zincblende CdTe (#216) was studied in PBEsol, where its lattice parameter a equals 6.502 Å, its mass density equals 5.799 g/cm^3, its ⟨dNN⟩ equals 2.816 Å and its mean Cd–neighbor distance (4 nearest neighbors) equals 2.816 Å. In the lab, it shows a = 6.481 Å (zincblende, 298 K) and a density of 5.86 g/cm³ (300 K).
Within r2SCAN, M'-LuO4Ta is found to have a mass density of 9.77 g/cm^3, an energy above the convex hull of competing phases of -64 meV atom⁻¹ and an E_coh of 7.47 eV per atom. As measured, LuO4Ta (phase not stated) has a density of 9.75 g/cm³.
Li7Mo8O16 (#8) was studied in r²SCAN+U (remark: the magnetic order is undecided), where its net spin moment equals 0.03 Bohr magnetons per atom.
Within r2SCAN, H13Li5Ni2 (#123) is found to have a formation energy of -0.17 eV per atom.
BC8 Si was studied in r2SCAN, where its bulk modulus B equals 92 GPa. Experimentally, Si (Ia-3) has a bulk modulus of 117 GPa (Si-III (bc8), pressure derivative fixed at 5, compression).
Within LDA, LuBi2O4Cl (P4/mmm) is found to have a calculated band gap Eg of 1.10 eV.
Lu6Sb2V (#189) (transition: Curie) was studied in PBE force theorem, where its Curie–Weiss temperature from the magnetic force theorem equals 95 K and its width of the magnon spectrum from force-theorem calculations equals 86 meV.
AlSb (#216) (spin-restricted) was studied in r2SCAN, where its average volume per atom equals 29.4 A^3/atom. In experiments on AlSb (F-43m), the volume is 28.86 Å³/atom (diffraction).
CrCs2Li2Se4 (#72) (double counting: following, kelvin: 600) was studied in PBEsol+DMFT at 600 K, where its magnetic-ion contribution to the states at the poorer edge of that gap equals 48 %.
As4Mn5 (#193) was studied in r2SCAN, where its net spin moment equals 0.42 Bohr magnetons per atom.
Within PBEsol, α-PbF2 (Pnma) is found to have a hole eff. mass (directional harmonic avg.) of 1.643 m_0.
WC-type MoP (+4.5% biaxial strain parallel to (10-10), zero out-of-plane strain) was studied in r2SCAN, where its calculated band gap Eg equals 0.00 eV. Experiment gives unstrained MoP (P-6m2) a band gap of 0 eV (a metal, no gap).
Within PBEsol, ordered K0.75Na0.25Cl (#221) is found to have a polycrystalline transverse sound velocity of 2.298 km/s and a Debye temperature derived from elastic moduli of 249.4 K.
In5Ti3 (#65) was studied in r2SCAN, where its maximum local moment m_max equals 0.88 μB, its magnetic polarization J equals 0.00 T, its magnitude of the spin polarisation of the Fermi-level density of states equals 0.0 % and its energetic preference for ferromagnetism over the lowest-lying alternative ordering equals -9.3 meV per magnetic atom.
GeH4 (#217) was studied in r²SCAN+rVV10, where its formation energy equals 0.11 eV per atom.
Within PBE0@PBE, AlCsSeTe (#69) (+3% [010] uniaxial strain, lateral dimensions fixed) is found to have a calculated band gap Eg of 3.72 eV.
Within PBEsol, ordered Sn0.25Si0.75 (#156) (+1% (0001) biaxial strain) is found to have a Debye temperature derived from elastic moduli of 389.0 K.
GaInAs2 (I-42d) was studied in r2SCAN, where its bulk modulus B equals 66 GPa.
C8Hf7W2 (#164) (spin-restricted) was studied in r2SCAN, where its average volume per atom equals 12.4 A^3/atom.
Within r²SCANh, Zn2AlSbN4 (I-4) is found to have an average volume per atom of 12.1 A^3/atom.
FeNbSb (#216) was studied in PBEsol, where its calculated band gap Eg equals 0.53 eV. Experimentally, it has a band gap of 0.41 eV (room-temperature FTIR reflectance).
CsLiSe2Zn (#119) was studied in r²SCAN, of the electrons alone, at long wavelengths, where its Δn equals 0.146 and its index of refraction equals 2.183.
F2Ge (#225) was studied in PBE, where its calculated band gap Eg equals 3.81 eV.
Ca2Fe2O5 (#64) was studied in r²SCAN+U, where its mass density equals 4.18 g/cm^3. As measured, Ca2Fe2O5 (Pnma) has a density of 4 g/cm³.